Computed values

CrAs in P2_13, cubic, no spin
functional: r²SCAN
calculated band gap: 0.00 eV
experiment: CrAs (Pnma): band gap 0 eV (a metal, no gap)

CuAsF6 in Fm-3m, cubic
functional: r²SCAN
elastic constant (C11): 93.8 GPa
elastic constant (C12): 38.7 GPa
elastic constant (C44): 9.0 GPa

Na6PdF12 in P-1
functional: r²SCAN
nearest neighbours (Pd–F): 1.92 Å
nearest neighbours (F–F): 1.99 Å
nearest neighbours (Na–F): 2.15 Å

As2I4 in P-1, triclinic
functional: HSE
calculated least direct gap: 2.34 eV
calculated band gap with spin-orbit coupling: 1.98 eV
calculated least direct gap with spin-orbit coupling: 2.26 eV

Cr2GaC in P63/mmc
functional: r²SCAN
mean spins with what they induce (Cr): 1.96 μB

Zr2MnPt in P4/mmm
functional: r²SCAN
shear modulus: 43.2 GPa
Young's modulus: 116 GPa
Poisson ratio: 0.34
density: 9.66 g/cm³
hydrostatic bulk modulus: 120 GPa
universal anisotropy index: 0.16

CaCu4In in F-43m, -0.75% uniaxial strain along [001]
functional: HSE
remark: without LO-TO splitting
highest zone-center phonon: 235 cm⁻¹

Ta4Nb4Ru in C2/m, monoclinic, (1 1 0) facet
functional: r²SCAN
surface energy: 2.83 J/m²

Ca2YScSe4 in P2/m, monoclinic
functional: r²SCAN
formation energy: -2.08 eV per atom

MgPSe2S in C2/m
functional: HSE
calculated least direct gap: 3.15 eV

YPt2In7 in I4/mmm
functional: r²SCAN
remark: metallic, and in good metals electrons carry most of the heat
bulk over shear modulus: 2.16
longitudinal sound speed: 3.83 km/s
transverse sound speed: 2.05 km/s
mean sound speed: 2.29 km/s
Debye temperature: 240 K
minimum lattice thermal conductivity: 0.55 W/(m K)

La2CuAlSe5 in Cmc2_1, orthorhombic
functional: HSE
calculated band gap: 1.54 eV

P-43m Cu3TaSe4(100) on Fdd2 Sr3P4(110)
functional: r²SCAN+rVV10
shortest distance across: 2.29 Å
interface dipole: 1.21 eV

CdSnSCl2 in Cmcm, orthorhombic, isolated sheet, 1 layer
functional: HSE
surface electron affinity: 2.76 eV

NdZnSbO in P4/nmm, tetragonal
functional: r²SCAN+SOC
remark: The undoped crystal's own electrons and holes change the coefficient by 10 μV/K or more up to 10¹⁸ per cm³ at 300 K, up to 10¹⁹ at 600 K and up to 10²⁰ at 900 K, and the second set's often at heavier doping and lower temperature too. Those values, of which some even have their sign reversed, hang on the gap, and on giving electrons and holes the same relaxation time. r2SCAN usually makes a gap too narrow. In the DFT code and without spin-orbit coupling, HSE06 gives these bands a gap of 0.83 eV
undoped conductivity over relaxation time (a, 300 K): 0.024 ×10¹⁸ per Ω m s
undoped conductivity over relaxation time (a, 600 K): 0.65 ×10¹⁸ per Ω m s
undoped conductivity over relaxation time (a, 900 K): 2.6 ×10¹⁸ per Ω m s
undoped conductivity over relaxation time (c, 300 K): 0.0018 ×10¹⁸ per Ω m s
undoped conductivity over relaxation time (c, 600 K): 0.038 ×10¹⁸ per Ω m s
undoped conductivity over relaxation time (c, 900 K): 0.13 ×10¹⁸ per Ω m s

Ga5NAs4 in R3m, rhombohedral
functional: LDA
density of states within about 0.2 eV of the Fermi level: 0.073 states/eV per atom

LiGaVO4 in C2/m
functional: r²SCAN+U shifted to the HSE06 gap
refractive index at 589 nm (along b): 2.04
refractive index at 589 nm (at 21° from a): 2.20
refractive index at 589 nm (at 14° from c): 2.24

RbCuPdS5 in P21/m
functional: r²SCAN shifted to the HSE06 gap
refractive index at long wavelengths: 2.70
electronic permittivity: 7.28
refractive index at 589 nm: 3.82
birefringence at long wavelengths: 0.158
birefringence at 589 nm: 1.103
onset of direct absorption at 1 per μm: 2.05 eV

Li3Y(BO3)2 in P2_1/c, monoclinic, at 300 K
functional: r²SCAN
lattice thermal conductivity: 3.3 W/(m K)
isotopically pure lattice thermal conductivity: 3.3 W/(m K)
lattice thermal conductivity in 100 nm grains: 2.6 W/(m K)
lattice thermal diffusivity: 1.3 mm²/s
isochoric heat capacity: 2.59 MJ/(m³ K)
heat capacity weighted anharmonic linewidth percent of frequency: 2.2

CsTlFe2Cl6 in C2/c, monoclinic
functional: r²SCAN+U+rVV10
magnetic moment: 0.00 μB per atom

K2SiAs2 in Ibam, orthorhombic
functional: r²SCAN+rVV10
electron density of states mass: 1.5 m_e
effective density of conduction states at 300 K: 4.5e+19 per cm³
distance to the next conduction band: 0.17 eV
hole mass: 1.0 m_e
hole density of states mass: 1.6 m_e
effective density of valence states at 300 K: 5e+19 per cm³

C18H12N4 in P-1, triclinic, at 2 GPa
functional: rVV10
electron effective mass: 0.76 electron masses

PbSnS3 in Pnma
functional: r²SCAN+rVV10
gap slope with pressure: -87.2 meV/GPa
calculated gap slope with log volume: 2.98 eV
calculated least direct gap slope with log volume: 3.29 eV
hydrostatic bulk modulus: 34.2 GPa

FeSi-type RuSi in P2_13, cubic, Ga(Si) defect
functional: HSE
transition level above valence band (0/-1): 0.01 eV
transition level below conduction band (0/-1): 0.75 eV